## LuTaO4 (Cmc2_1)
HSE06 results
V/N: 13.1 Å³ per atom
observed: LuTaO4 (P2/c): volume = 11.92 Å³/atom (diffraction)

## Ba3MgO (Pm-3m)
OFR2 results
V/N: 33.7 Å³ per atom

## CuAu4Ge (C2/m)
r2SCAN results
V/N: 17.5 Å³ per atom

## Ba2MgBi2 (Cmc2_1)
PBEsol results
V/N: 38.9 Å³ per atom

## HfTiFe8Zn2 (P-4m2), 2 + 2 superlattice
PBEsol results
remark: doubtful
V/N: 12.2 Å³ per atom

## Sr4Ir4TlCdSi2 (I4mm)
PET-OMat-S (machine-learned potential) results
V/N: 24.7 Å³ per atom

## BiSnCl5 (P2_1/c)
r²SCAN+rVV10 results
V/N: 26.2 Å³ per atom

## Li2BaAsP (Fmm2)
r2SCAN results
V/N: 21.2 Å³ per atom

## SrPd2GaGe (P4/nmm)
r2SCAN results
V/N: 19.8 Å³ per atom

## PbSe (I4/mmm)
rev-vdW-DF2 results
V/N: 29.4 Å³ per atom
observed: PbSe (Fm-3m): volume = 28.45 Å³/atom (120 K, diffraction)

## YAuPb (F-43m)
r2SCAN results
V/N: 26.2 Å³ per atom
observed: volume = 25.39 Å³/atom (diffraction)

## In2GaB7N10 (P1)
PET-OMat-S (machine-learned potential) results
V/N: 8.0 Å³ per atom

## AuRh2Te4 (C2/m)
r2SCAN results
V/N: 24.3 Å³ per atom

## Na3LiMo6Se8 (P-1)
r2SCAN results
V/N: 20.2 Å³ per atom

## KTlNiCl6 (P-31c)
r²SCAN+U+rVV10 results
V/N: 27.3 Å³ per atom

## Ta3VO8 (Cm)
r2SCAN results
V/N: 13.1 Å³ per atom

## monoclinic Ni3Se4
HSE12s results
V/N: 16.7 Å³ per atom
observed: volume = 16.79 Å³/atom (diffraction)

## Na2AgGdBr6 (C2)
r²SCAN+rVV10 results
V/N: 29.6 Å³ per atom

## MnTa2Si4N9 (P3m1)
r2SCAN results
V/N: 10.6 Å³ per atom

## YPtSn2 (P4/nmm)
r2SCAN results
V/N: 23.5 Å³ per atom

## NiCu6Zn (P4/mmm)
PBEsol results
V/N: 11.4 Å³ per atom

## CuGaSeTe (I2_12_12_1)
vdW-DF3-opt2 results
V/N: 24.7 Å³ per atom

## SrIn (P63/mmc)
HSE12s results
V/N: 42.2 Å³ per atom

## CsCr(PO4)2 (C2/m)
r²SCAN+U results
V/N: 15.1 Å³ per atom

## CdAs2 (I4_122)
PBEsol results
V/N: 24.5 Å³ per atom

## Ir2SiGeP2 (Pm), 1/1 superlattice
PBEsol results
V/N: 15.3 Å³ per atom

## ZrScAg8 (P4/m)
HISS results
V/N: 18.1 Å³ per atom

## NaLiTiTeO6 (R3)
MACE-MPA-0 (machine-learned potential) results
V/N: 12.7 Å³ per atom

## Mg3Zn2Ga9 (Immm)
r2SCAN results
V/N: 17.8 Å³ per atom

## Sc5CN4 (I4/m)
r2SCAN results
V/N: 11.6 Å³ per atom

## Sc3Pd2Zn (P4/mmm)
r2SCAN results
V/N: 18.0 Å³ per atom

## Er2Cr2C3 (C2/m)
r2SCAN results
V/N: 13.1 Å³ per atom